Measured properties

compound, source, volume of the conventional unit cell [Å³]
"C10H9NO3S (P-1, 48 atoms per cell, 296 K, diffraction)", experimental, 518.9
"TmSbPd (F-43m, 12 atoms per cell, single crystal, 295 K, powder X-ray diffraction)", experimental, 271.2